According to r2SCAN meta-GGA, FeCoSi (P63/mmc) has an atomic volume of 11.1 A^3/atom.
According to BLYP, rhodochrosite (MnCO3) (R-3c) has a K0 of 89 GPa. In the lab, MnCO3 (R-3c) shows a bulk modulus of 108 GPa (compression equation of state).
At the r²SCAN+rVV10 with HSE06 band edges level, the fcc Ag (110)/orthorhombic SrGd2O4 (001) interface (remark: this method failed a lab check: a barrier's change between two metals on one substrate; 4f levels left out) shows an Ec − EF at the interface of 2.18 eV and an EF − Ev at the interface of 2.91 eV.
According to r2SCAN meta-GGA, K2Pt (Fm-3m) has a ΔEf of -0.03 eV/atom.